{"compound": "BaMg2S3", "space_group": "Immm", "method": "DFT (PBEsol)", "lowest optical phonon frequency at Γ (imaginary shown as negative) [cm⁻¹]": 71.01, "mean high-frequency relative permittivity": 5.230, "average linear thermal expansion coefficient at 300 K [ppm/K]": 14.83, "Grüneisen coefficient at a temperature of 300 K": 1.532, "heat capacity at 300 K under constant pressure [J/(mol K)]": 139.80, "S(298.15 K) [J/(mol K)]": 184.26}
{"compound": "Nb₂Sr₂O₇", "space_group": "No. 12", "expt.": "Nb2Sr2O7 (Cmc21): heat capacity = 216.6 J/(mol K) (298.15 K), standard entropy = 238.5 J/(mol K) (298.15 K, relaxation calorimetry)", "method": "PET-OMAD-S (machine-learned potential)", "lowest optical phonon frequency at Γ (imaginary shown as negative) [cm⁻¹]": 90.17, "average linear thermal expansion coefficient at 300 K [ppm/K]": 3.869, "Grüneisen coefficient at a temperature of 300 K": 0.509, "heat capacity at 300 K under constant pressure [J/(mol K)]": 216.7, "S(298.15 K) [J/(mol K)]": 257.5}
{"compound": "AlNi", "space_group": "No. 198", "expt.": "AlNi (B2 (CsCl type), Pm-3m): linear thermal expansion coefficient = 15.1 10⁻⁶/K; AlNi (CsCl type, Pm-3m): standard entropy = 12.93 cal/(mol K) (298 K); AlNi (Pm-3m): heat capacity = 10.984 cal/(mol K) (298 K)", "method": "PET-OMAD-S (machine-learned potential)", "lowest optical phonon frequency at Γ (imaginary shown as negative) [cm⁻¹]": 159.6, "average linear thermal expansion coefficient at 300 K [ppm/K]": 11.76, "Grüneisen coefficient at a temperature of 300 K": 1.778, "heat capacity at 300 K under constant pressure [J/(mol K)]": 44.80, "S(298.15 K) [J/(mol K)]": 47.88}
{"compound": "AlInBP₃", "space_group": "No. 8", "method": "r2SCAN meta-GGA", "lowest optical phonon frequency at Γ (imaginary shown as negative) [cm⁻¹]": 99.41, "average linear thermal expansion coefficient at 300 K [ppm/K]": 4.485, "Grüneisen coefficient at a temperature of 300 K": 0.722, "heat capacity at 300 K under constant pressure [J/(mol K)]": 120.00, "S(298.15 K) [J/(mol K)]": 127.20}